DFT results

- Be3Mn4Si3O12S (P-43n): r²SCAN+U and HSE06 wavenumber ν̃ of the most intense IR line 913 cm⁻¹, integrated IR intensity (strongest peak) 4580 km/mol, summed IR intensity ΣI_IR 15982 km/mol, maximum polar-mode LO frequency ωLO 1025 cm⁻¹
- Sc6As2S (No. 12): r²SCAN+rVV10 mean atomic volume 20.2 Å^3/atom
- Cd2As3I (No. 15): HSE06+SOC undoped Seebeck coefficient α at 900 K (scattering rate ∝ DOS) -766 μV K⁻¹
- SrCa2LaAu4 (No. 166), (10-11) surface plane, Sr-terminated, with Au beneath and, on the other side, Au-terminated, with Ca, Au and La beneath: r2SCAN mean surface energy γ 0.81 J/m², average isotropic surface stress (positive = tensile) 0.4 N/m
- Sr4Ga6O12S (No. 217), +2.25% (001) biaxial strain: r2SCAN theoretical density 3.789 g/cc, average nearest-neighbor distance ⟨dNN⟩ 1.997 angstrom, shortest O–neighbor distance in the first coordination shell 1.841 angstrom, longest O bond length in the first coordination shell 1.850 angstrom, strain perpendicular to the (001) plane -3.318 %
- CeCd2 (No. 191): r2SCAN Vzz(Cd) 10.1 ×10²¹ V/m², quadrupole asymmetry parameter for cadmium 0.05
- non-crystalline 83ZnO–17In2O3 (mol%): r²SCAN+rVV10 (remark: a learned potential made the glass; this method failed its lab check; its conductivities tend to be low) harmonic (Allen-Feldman) thermal conductivity at 600 K 0.870 W/m-K
- MnSO3 (manganese(II) sulfite) (No. 14): r²SCAN+U n-type DOS effective mass 8.2 m_e, effective DOS Nc (T = 300 K) 5.9e+20 per cm³, separation between the lowest conduction band and the next one of the same spin 0.00 eV, valence-band hole effective mass 21 m_e, density-of-states mass md* for holes 9.1 m_e, effective valence band density of states (300 K) 6.9e+20 per cm³
- BaGe6N8 (No. 44): r2SCAN energy above the hull (EAH) 0.0 meV atom⁻¹, cohesive energy 4.60 eV atom⁻¹, theoretical density 5.48 g/cc
- Cd2ZnS3 (No. 44), hole transport: HSE06+SOC thermoelectric power at 900 K and a carrier density of 1e+18 cm⁻³ 733 μV K⁻¹, thermoelectric power at 900 K and a carrier density of 1e+19 cm⁻³ 535 μV K⁻¹, thermoelectric power at 900 K and a carrier density of 1e+20 cm⁻³ 340 μV K⁻¹, thermoelectric power at 900 K and a carrier density of 1e+21 cm⁻³ 162 μV K⁻¹
- Hg2Zn5S4Se3 (No. 160): Stillinger-Weber (force field) (remark: without LO-TO splitting) highest-frequency Γ mode without LO–TO splitting 451 cm⁻¹
- CuCd2InSe4 (No. 8): r²SCAN+rVV10 C44 15.4 GPa, C55 21.6 GPa, C66 14.5 GPa, C15 8.2 GPa, C25 -2.1 GPa, C35 -0.8 GPa
- monoclinic hafnium dioxide (No. 14), F–Al complex (FO–AlHf): HSE06 binding energy Eb ((Al(Hf)-F(O))[+] from Al(Hf)[0] + F(O)[+], energy released on pairing) 0.21 eV, binding energy Eb ((Al(Hf)-F(O))[0] from Al(Hf)[−] + F(O)[+], energy released on pairing) 0.68 eV
- ordered Na0.5Li2.5Sn2 (No. 160), negative charge carriers (e⁻): HSE06+SOC thermoelectric power at 300 K and a carrier density of 1e+18 cm⁻³ -9 μV K⁻¹, thermoelectric power at 300 K and a carrier density of 1e+19 cm⁻³ -9 μV K⁻¹, thermoelectric power at 300 K and a carrier density of 1e+20 cm⁻³ -9 μV K⁻¹
- Ta2Mn3Si (No. 194): PBEsol elastic stiffness c13 151.3 GPa, elastic stiffness c33 470.3 GPa, elastic stiffness c44 115.8 GPa, largest local spin magnetic moment μ_spin 1.021 μB, Hill-averaged Poisson ratio 0.292, speed of sound (longitudinal, polycrystalline) 5.951 km/s
- MgAl2S4 (magnesium thioaluminate) (No. 62): HSE06 calculated minimum direct band gap 4.07 eV [lab value: band gap = 4.33 eV (single crystal, 13 K, optical absorption)]